Computed values

crystal	space group	system	theory	remark	result	measured
ruthenium contact on zinc selenide (001)	-	-	r2SCAN	-	interface energy 1.74 J/m²	-
TaIBr3	Immm, no. 71	-	HSE06	-	computed band gap 1.86 eV	-
PbF2	Fm-3m	electrons	r2SCAN + spin-orbit coupling	-	highest power factor over relaxation time (300 K) 17 ×10¹⁰ W/(m K² s); highest power factor over relaxation time (600 K) 42 ×10¹⁰ W/(m K² s); highest power factor over relaxation time (900 K) 69 ×10¹⁰ W/(m K² s)	-
L10 NiFe	P4/mmm	+1.5% biaxial strain in the (110) plane	HSE06	doubtful: it relaxed to a cell whose proportions differ from the given one's by over 8%	volume 12.1 Å³ per atom	unstrained NiFe (P4/mmm): volume = 11.49 Å³/atom (diffraction)
CdSnSbP	I212121, no. 24	p-type carriers	r2SCAN + spin-orbit coupling	The undoped crystal's own electrons and holes change the coefficient by 10 μV/K or more up to 10¹⁸ per cm³ at 300 K, up to 10¹⁹ at 600 K and up to 10²⁰ at 900 K, and the second set's often at heavier doping and lower temperature too. Those values, of which some even have their sign reversed, hang on the gap, and on giving electrons and holes the same relaxation time. r2SCAN usually makes a gap too narrow. HSE06 gives these bands a gap of 0.28 eV	highest power factor over relaxation time (with a coefficient of at least 100 microvolt per K, 300 K) 4.5 ×10¹⁰ W/(m K² s); highest power factor over relaxation time (with a coefficient of at least 100 microvolt per K, 600 K) 19 ×10¹⁰ W/(m K² s)	-
In3TePS	P3m1	-	TM	-	volume 23.4 Å³ per atom	-
LaIn2Sn	P4/mmm, no. 123	-	r2SCAN	-	field gradient Vzz (La) 1.88 ×10²¹ V/m²; field gradient's asymmetry (La) 0.00; quadrupole coupling size (La) 9.37 MHz; highest NQR line (La) 2.01 MHz; field gradient Vzz (In) 9.53 ×10²¹ V/m²; field gradient's asymmetry (In) 0.44	-
GaAl2As2Sb	Cm, no. 8	-	LDA (VWN)	-	computed band gap 0.66 eV	-
ordered ReS1.5Se0.5	R3m, no. 160	-	LDA	doubtful: it includes the strain energy of another functional's geometry	energy of formation -0.34 eV per atom	-
Ba3Sc2ZrO9	P-3m1, no. 164	(11-20)-plane biaxial strain: +4.5%, cell clamped out of plane	PBEsol	-	lowest optical phonon at the zone centre (negative if imaginary) 54.09 cm⁻¹	-
Heusler MnPd2In	-	-	PBEsol+DMFT	-	largest lasting moment of a d shell in the paramagnet 3.973 μB; largest instantaneous moment of a d shell 4.054 μB	-
Na2BeCl4	Pnma	-	r2SCAN	-	volume 23.3 Å³ per atom	-
TiRuNi3Al3	Amm2	-	SevenNet-l3i5 (machine-learned potential)	-	bulk modulus 157 GPa	-
SrCuTeF	P4/nmm, no. 129	H_i center, growth conditions giving the lowest defect formation energy	r2SCAN with HSE06 band edges	-	formation energy with Fermi level at valence band top (charge +1) 1.49 eV; formation energy with Fermi level at valence band top (charge 0) 2.11 eV; formation energy with Fermi level at valence band top (charge -1) 2.99 eV	-
KFe2Se3	Cmcm, no. 63	-	HSE06	-	computed band gap 1.96 eV	-
CuGaI4	I-4, no. 82	conduction electrons	HSE06 + spin-orbit coupling	-	highest power factor over relaxation time (with a coefficient of at least 100 microvolt per K, 300 K) 10 ×10¹⁰ W/(m K² s)	-
C32H22Cl2N2O4Pd	P-1, no. 2	-	r2SCAN+rVV10	-	nearest neighbours (H–O) 1.01 Å; nearest neighbours (H–C) 1.08 Å; nearest neighbours (C–O) 1.23 Å; nearest neighbours (N–C) 1.33 Å; nearest neighbours (C–C) 1.37 Å; nearest neighbours (N–Pd) 2.03 Å	-
Dy4MgRh	F-43m, no. 216	(110) facet, outermost layer Mg, subsurface Rh, 5 Dy and Dy6Mg2Rh2	r2SCAN	-	work function 3.31 eV	-
PtZn4	Im-3m, no. 229	-	r2SCAN	-	mean Bader basin volume (Pt) 23.8 Å³; mean Bader basin volume (Zn) 17.4 Å³	-
La2ScPt3Si4	P-4m2	-	r2SCAN	-	volume 19.2 Å³ per atom	-
Ge2SiS6	Ibam, no. 72	-	r2SCAN	-	energy of formation -0.47 eV per atom	-
La2CoIrO6	P21/c, no. 14	-	r2SCAN	-	volume 12.4 Å³ per atom	-
La2CuMnO6	C2/m	-	r2SCAN + spin-orbit coupling	-	orbital moments (spins along b, Cu) 0.029 μB; orbital moments (spins along b, Mn) -0.016 μB; orbital moments (spins along [−0.16 0 1], Cu) 0.029 μB; orbital moments (spins along [−0.16 0 1], Mn) -0.014 μB	-
LaSiP3	P21/c, no. 14	v_P center, lattice site 4e (0.32, 0.71, 0.74), growth environment where the defect forms most readily	r2SCAN with HSE06 band edges	further charges may be stable	formation energy with Fermi level in mid gap 1.62 eV	-